Within r2SCAN+rVV10, monoclinic Ni2VS3 (P21/m) is found to have a volume of 16.1 Å³/atom.
monoclinic Ba3V2O8 (barium orthovanadate) (C2/m) was studied in HSE, where its volume equals 15.9 Å³/atom. In the lab, Ba3V2O8 (R-3m) shows a volume of 15.70 Å³/atom (diffraction).
rhombohedral LaMg3Cu8 (R3m) was studied in r²SCAN, where its volume equals 15.3 Å³/atom.
Ca2Ag5Ga3 (Cmc21) was studied in r²SCAN, where its volume equals 19.9 Å³/atom.
monoclinic C12H16K2MgN12O16 (C2/m) was studied in r2SCAN+rVV10, where its volume equals 9.5 Å³/atom.
Within r2SCAN+rVV10, rhombohedral K4LiPa3S8 (R-3m) is found to have a volume of 25.8 Å³/atom.
monoclinic ordered In0.75Ga0.25Se0.25S0.75 (Pm) (under biaxial strain of -1% in the (001) plane) was studied in r²SCAN, where its volume equals 24.3 Å³/atom.
Within GGA-PBEsol, cubic ScMnCo4 (F-43m) is found to have a volume of 12.4 Å³/atom.
orthorhombic LaYCo2Si4 (Amm2) was studied in r²SCAN, where its volume equals 17.0 Å³/atom.
tetragonal SrRhNiBiSb (P4/nmm) was studied in GGA-PBEsol, where its volume equals 21.7 Å³/atom.
Ca6SeS5 (C2/m) was studied in HSE, where its volume equals 23.7 Å³/atom.
orthorhombic Ac3AgHg2 (Cmmm) was studied in r²SCAN, where its volume equals 32.1 Å³/atom.